DFT results

Within r²SCAN+U, NaCoGaF₆ [No. 163] is found to have a distance to the convex hull of 4 meV atom⁻¹ and a density of 3.91 g/cm³.
Ti₈Si [No. 139] was studied in r²SCAN, where its principal component of the electric field gradient at the silicon site equals -0.85 ×10²¹ V/m² and its electric field gradient asymmetry η at the silicon nucleus equals 0.00.
Within optB88-vdW, W₂Ti₄C₅Si [No. 156] (fixed W₂Mo₄C₅Si cell) is found to have an average DOS within approximately ±0.4 eV of the Fermi level of 0.539 states/eV per atom.
Ba₂FeSbS₅ [No. 62] was studied in r²SCAN+rVV10, where its V/N equals 26.5 Å³/atom. Experimentally, Ba2FeSbS5 (Pnma) has a volume of 26.59 Å³/atom (293 K, diffraction).
Y6CuSe3S2 [C2/m] was studied in r²SCAN, where its average Bader charge of Y equals 1.71 e, its average Bader charge of Cu equals -2.30 e, its average Bader charge of Se equals -1.55 e and its average Bader charge of S equals -1.66 e.
ZrPt₂Cu [No. 139] (fixed TiPt₂Cu cell) was studied in LDA (VWN), where its average DOS within approximately ±0.2 eV of the Fermi level equals 0.348 states/eV per atom and its average Fermi velocity equals 5.955 10⁵ m/s.
Within PBEsol, CrB-type ScSi (under uniaxial strain of -2% in the [010] direction) is found to have a V/N of 17.4 Å³/atom.
A neutral V_Zn center in La₂NiZnO₆ [No. 12] (40 atoms per supercell, pure elements as reference) was studied in r²SCAN+rVV10, where its ΔE_f equals 5.61 eV.
Within r²SCAN+rVV10, CsTe₂F₉ [No. 2] is found to have a calculated direct band gap with SOC of 5.05 eV.
Within r²SCAN+rVV10, Pnma Nb2C(201) on P-3m1 HfS2(0001) is found to have a shortest interatomic distance across the interface of 2.39 Å and a potential step due to the interface dipole of -1.27 eV.
Within r²SCAN, NbW₄Mo [No. 12] is found to have an optical dielectric constant (real part, 633 nm) of -0.85 and an ε″(633 nm) of 26.
Cs₂LiIrBr₆ [No. 164] was studied in r²SCAN+rVV10, where its modulus of the lithium nuclear quadrupole coupling e²Qq/h equals 0.014 MHz, its max. NQR freq. (Li) equals 0.007 MHz, its principal component of the electric field gradient at the bromine site equals 40.0 ×10²¹ V/m², its electric field gradient asymmetry η at the bromine nucleus equals 0.12, its modulus of the bromine nuclear quadrupole coupling e²Qq/h equals 299 MHz and its max. NQR freq. (Br) equals 150 MHz.
Hf₃NbN [No. 221] was studied in WC, where its ν_H equals 0.274, its longitudinal sound speed in the polycrystalline material equals 4.944 km s⁻¹, its S-wave velocity of the polycrystalline material equals 2.760 km s⁻¹ and its Debye temperature from elastic constants equals 354.0 K.
Within DD-RSH-CAM, In on Li's site in ferroelectric LiNbO3 [R3c] (remark: further charges may be stable) is found to have a transition level ε(2+/+) measured from the VBM of 4.89 eV and a transition level ε(2+/+) measured down from the CBM of 1.32 eV.
Within r²SCAN+U+rVV10, MnCrCl₆ [No. 5] is found to have a T_N of 23 K, a magnetic transition temperature (MFA) of 92 K, a T_CW of 64 K, a spin wave (SW) bandwidth W_SW of 26 meV, a fastest spin-wave speed of 1.6 km s⁻¹ and a slowest magnon speed of 0.49 km s⁻¹.
Within r²SCAN, GaNbO₄ [No. 12] (calculated at 600 K) is found to have a lattice thermal conductivity of 4.7 W/m·K, a lattice thermal conductivity κ_pure of isotopically pure material of 4.7 W/m·K, a phonon thermal conductivity κ_ph in grains of size 100 nm of 3.5 W/m·K, a lattice thermal diffusivity α_L of 1.6 mm²/s, a ρc_v of 3.04 MJ/(m³ K) and a heat-capacity-weighted anharmonic linewidth (% of frequency) of 5.2.
Tl₃CuTeSe(100) surface [No. 199] was studied in r²SCAN+rVV10, where its surface ionization potential (IP) equals 4.28 eV.
Tl2ReBr2Cl4 [I4/mmm] was studied in r²SCAN+rVV10, where its number of electrons in occupied 6s states per Tl atom equals 2.0, its occupied Tl 6s band centre relative to the VBM equals -3.87 eV, its number of electrons in occupied 6p states per Tl atom equals 0.7, its number of electrons in occupied 5d states per Re atom equals 5.0, its occupied Re 5d band centre relative to the VBM equals -3.05 eV and its number of electrons in occupied 4p states per Br atom equals 5.3.
ZnHfN₂ [No. 33] was studied in TASK, where its calculated direct–fundamental bandgap difference (TASK) equals 0.56 eV.
Within r²SCAN, RbHSeO₄ [No. 1] is found to have a ∂E_g/∂p of 53.8 meV/GPa, a calculated band gap volume deformation potential of -1.06 eV, a calculated direct-gap volume deformation potential a_V of -1.06 eV and a hydrostatic bulk modulus of 19.6 GPa.
B₄P₃As [No. 121] (under uniaxial strain of -3% in the [001] direction) was studied in DD-RSH-CAM, where its calculated minimum direct energy gap equals 1.477 eV.
ordered SnTe₀.₅Se₀.₅ [No. 26] (temperature: 600, bands: hse06, carriers: electrons, doping: 19) was studied in AMSET without the carriers' screening of phonons (r²SCAN's bands fitted to HSE06's, with spin-orbit coupling), where its μ_n at 600 K from AMSET equals 72 cm²/Vs, its AMSET electron mobility along the second-best axis at 600 K equals 62 cm²/Vs, its POP share of the total electron scattering rate at 600 K (pure crystal) equals 83 %, its 1/τ_POP (electrons, pure crystal, 600 K) equals 80.9 per ps, its electron mobility at n = 10¹⁹ cm⁻³ and 600 K (AMSET) equals 67 cm²/Vs and its electrical conductivity σ calculated with AMSET for 10¹⁹ cm⁻³ electron doping at 600 K equals 107 S/cm.
SnO₂(100) covered by HfGeO₄(001) was studied in r²SCAN+rVV10, where its work of separation equals 0.644 J/m^2, its shortest interatomic distance across the interface equals 2.15 Å and its potential step due to the interface dipole equals -0.547 eV.
ZnTe [P-3m1] was studied in r²SCAN+rVV10, where its V/N equals 28.4 Å³/atom. As measured, ZnTe (F-43m) has a volume of 28.08 Å³/atom (diffraction).
Within rev-vdW-DF2, W₅B₂₁ [No. 176] (remark: in the model cell's axes, which needn't be the real crystal's) is found to have a single-crystal elastic constant C11 of 610 GPa, a single-crystal elastic constant C12 of 112 GPa, a single-crystal elastic constant C13 of 149 GPa, a single-crystal elastic constant C33 of 530 GPa, a single-crystal elastic constant C44 of 258 GPa and a single-crystal elastic constant C66 of 249 GPa.
Within r²SCAN+rVV10, Ba2TeS [P63/mmc] is found to have a 1D u_rms(Ba) at 0 K of 0.041 Å, a 1D u_rms(Te) at 0 K of 0.042 Å and a 1D u_rms(S) at 0 K of 0.059 Å.
Within r²SCAN, LaGa₂Al₄ [No. 65] is found to have an ω_p of 5.42 eV, an rms electron group velocity at E_F of 6.64 ×10⁵ m/s, a ρλ of 12.3 ×10⁻¹⁶ Ω m², an ω_p,min of 4.98 eV, a maximum Drude plasma frequency of 5.69 eV and a figure of merit ρλ along the optimal transport axis of 11.8 ×10⁻¹⁶ Ω m².
CoNb₃S₆(10-10) surface [No. 182] (half a plane of Nb₂S₄ termination above CoNb₂S₄) was studied in r²SCAN, where its half the trace of the surface stress tensor (tensile positive) equals 0.0 N/m.
Sc6Ni2As [Immm] was studied in r²SCAN, where its magnetic moment per atom equals 0.05 μB per atom.
YRh₃Sn₂ [No. 183] was studied in r²SCAN, where its optical dielectric constant (real part, 633 nm) equals -4.5 and its ε″(633 nm) equals 14.
Within r²SCAN, LaAu₁₀Bi [No. 47] is found to have a V/N of 20.9 Å³/atom.
Within r²SCAN+rVV10 shifted to the HSE06 gap, Ba₂CeAg₂Se₅ [No. 12] is found to have a calculated optical absorption onset relative to E_g of 0.42 eV, a direct absorption edge (α = 10 μm⁻¹) of 2.13 eV, an absorption coefficient at 589 nm from direct transitions of 7.3 per μm and a limiting efficiency of a 0.5-micrometre-thick solar cell based on the direct absorption spectrum of 21.3 %.